Crystal  Symmetry  Case  Functional  Atomic volume [Å^3/atom]  lab value
palladium silicide  Pnnm, No. 58  at 5 GPa  PBEsol  14.0  Pd2Si (P-62m) at ambient pressure: volume = 13.94 Å³/atom (diffraction)